* D022 tantalum trialuminide, (001) biaxial strain, ε∥ = +2%, ε⊥ = 0: BEEF-vdW lowest zone-centre optic mode frequency (negative when imaginary) 151.7 cm^-1
* orthorhombic HfPbS3 (Pnma, #62): r²SCAN shifted to the HSE06 gap refractive index na at 589 nm 3.04, refractive index n along [010] at λ = 589 nm 3.14, refractive index at 589 nm for light polarized along c 2.97
* β-Ga2O3/β-Al0.75In0.5Ga0.75O3 on β-Al0.75In0.5Ga0.75O3(010): a dielectric-dependent hybrid + spin-orbit coupling (remark: this method failed a lab check: barrier for holes) valence band step from β-Al0.75In0.5Ga0.75O3 to β-Ga2O3 0.0212 eV
* cubic germanium (100) with a cubic lead telluride (100) overlayer: r²SCAN+rVV10 (remark: this method missed its lab check) valence band step from Ge to PbTe -0.89 eV, conduction band step from Ge to PbTe -0.97 eV [measured: the interface of Ge with PbTe: valence band offset = 0.35 eV (Ge's edge is the higher, (100) face, amorphous Ge on PbTe(100), staggered gaps, photoemission)]
* orthorhombic BiCuS4Sn (Imma, #74), p-type carriers: HSE06 + spin-orbit coupling maximum S²σ/τ at 300 K 18 ×10¹⁰ W/(m K² s), maximum S²σ/τ at 600 K 35 ×10¹⁰ W/(m K² s), maximum S²σ/τ at 900 K 47 ×10¹⁰ W/(m K² s)
* tetragonal NiZn3Zr4(110) surface (P4/mmm, #123), 9.2 Å thick: SevenNet-0 (machine-learned potential) specific surface energy 1.44 J/m^2
* tetragonal Al2BaSe4(310) surface (P4/nbm, #125), top layer 0.5 Se (out of 2 Se), then half a layer of Ba, 0.5 Se (out of 2 Se), half a layer of Al, 1.5 Se (out of 2 Se), half a layer of Ba, 1.5 Se (out of 2 Se) and 2 Al, from the bulk band edges: r²SCAN+rVV10 CBM depth below vacuum 1.80 eV
* hexagonal C2InNb4O (P-6m2, #187): PBEsol+DMFT largest paramagnetic-state d-shell local moment at long times 0.104 Bohr magnetons, largest equal-time local magnetic moment of any d shell 1.698 Bohr magnetons
* CaWO4 (I41/a): DFT (PBEsol) lowest zone-centre optic mode frequency (negative when imaginary) 76.62 cm^-1, mean electronic dielectric constant ε∞ 3.929, long-wavelength refractive index n∞ averaged over polarisation directions 1.982, double refraction (ne − no) 0.021 [measured: electronic permittivity = 3.75 (scheelite, along c), refractive index = 1.92 (at 430 nm), size of the birefringence = 0.017 (scheelite, single crystal, natural gem mineral)]
* BaHCl (P4/nmm): DFT (r2SCAN) cell volume per atom 23.4 Å³ per atom [measured: volume = 23.29 Å³/atom (diffraction)]
* rhombohedral Cu3NbSeTe3 (R3m, #160): DFT (r2SCAN) ordinary index of refraction no (E ⊥ c) 3.012, refractive index nc (E ∥ c) 2.908
* C12H10O2PbS2 (P21/c): r²SCAN+rVV10 mdh* 3.0 m₀, hole effective density of states (Nv) at 300 K 1.3e+20 cm^-3, energy separation ΔE to the next valence band 0.00 eV
* C8H4N2S2 (P21/c): r²SCAN + spin-orbit coupling magnitude of the valence-band spin splitting 0.00 meV, linear-in-k valence-band spin-splitting parameter 0.00 eV Å, spin splitting of the conduction band 0.00 meV, conduction-band spin-splitting coefficient α 0.00 eV Å
* melt-quenched amorphous BCN:H (46 at.% B, 15 at.% C, 10 at.% N and 29 at.% H, 1.851 g/cm3): r²SCAN+rVV10 (remark: a learned potential made the glass) phonon heat capacity Cv(100 K) in the harmonic approximation 0.224 kJ/(kg K), phonon heat capacity Cv(150 K) in the harmonic approximation 0.440 kJ/(kg K), phonon heat capacity Cv(200 K) in the harmonic approximation 0.677 kJ/(kg K), phonon heat capacity Cv(250 K) in the harmonic approximation 0.913 kJ/(kg K), phonon heat capacity Cv(300 K) in the harmonic approximation 1.14 kJ/(kg K), phonon heat capacity Cv(400 K) in the harmonic approximation 1.51 kJ/(kg K)
* rhombohedral Ce3Li4Se8Y (R-3m, #166): DFT (r2SCAN) depth of the other spin channel's band edge below the valence band maximum 1.36 eV, width of the fully spin-polarized energy window above the CBM 0.15 eV
* rhombohedral BNbSe (R-3m, #166): r²SCAN+rVV10 (remark: metallic, and in good metals electrons carry most of the heat) ratio of bulk to shear moduli (K/G) 1.50, speed of sound (longitudinal) 4.67 km s⁻¹, transverse wave speed cT 2.77 km s⁻¹, average sound velocity 3.07 km s⁻¹, Debye temperature 369 K, minimum lattice thermal conductivity 0.93 W m-1 K-1
* S in place of Si at the interface of TiSi(101) on Si(001), 1.69×10¹⁴ per cm²: DFT (r2SCAN) (remark: a nearly equal site gives another shift; a lone dopant may differ; an idealized interface; this method failed its lab check) electron barrier height 0.44 eV, Schottky barrier height to p-type material, φBp 0.34 eV
* hexagonal iron tetraboride (P63/mmc, #194): DFT (r2SCAN) ρλ along the worst axis 13.7 ×10⁻¹⁶ Ω m², degree of spin polarization of the current -6 %
* rhombohedral AgBiP2Se6 (R-3, #148), Se-site O (O(Se)), Wyckoff position 18f (0.0, 0.37, 0.63), at the chemical potential limit most favorable to the defect: r²SCAN+rVV10 with HSE06 band edges defect formation energy ΔHD,q (q = +1, EF = EV) 0.48 eV, defect formation energy ΔHD,q (q = 0, EF = EV) 0.66 eV, defect formation energy ΔHD,q (q = -1, EF = EV) 2.74 eV, defect formation energy ΔHD,q (q = -2, EF = EV) 4.23 eV
* cubic perovskite caesium calcium fluoride: DFT (r2SCAN) distance to the convex hull 0.0 meV atom⁻¹, crystal binding energy relative to isolated atoms 4.82 eV per atom, theoretical density 4.14 g/cm^3
* rhombohedral Ag3Hf3S8 (R-3m, #166): DFT (r2SCAN) Ag 4d contribution to N(EF) in states per eV per Ag atom 0.42, Hf 5d contribution to N(EF) in states per eV per Hf atom 0.12, S 3p contribution to N(EF) in states per eV per S atom 0.45
* chalcopyrite CuInS2 (I-42d), on the r2SCAN structure: r²SCAN's gap plus its shift to 300 K, by r²SCAN's harmonic phonons, and in part a learned potential's expansion of a structure that it relaxed and DFT didn't calculated band-gap energy 0.28 eV [measured: band gap = 1.53 eV (chalcopyrite, single crystal, 300 K, spectroscopic ellipsometry)]
* tetragonal ordered In0.5Al0.5Sb (P-4m2, #115), Al-on-In antisite (Al(In)), in the growth environment that most promotes this defect: r²SCAN+rVV10 with HSE06 band edges defect formation energy at mid-gap 0.01 eV
* hexagonal CaSnZn (P63/mmc, #194): r²SCAN + spin-orbit coupling (remark: The undoped crystal's own electrons and holes change the coefficient by 10 μV/K or more up to 10²⁰ per cm³ at 300 K, up to 10²⁰ at 600 K and up to 10²⁰ at 900 K, and the second set's often at heavier doping and lower temperature too. Those values, of which some even have their sign reversed, hang on the overlap, and on giving electrons and holes the same relaxation time. r2SCAN can close a real gap. HSE06 gives these bands no gap) S_undoped(300 K) -32 uV/K, S_undoped(600 K) -52 uV/K, S_undoped(900 K) -57 uV/K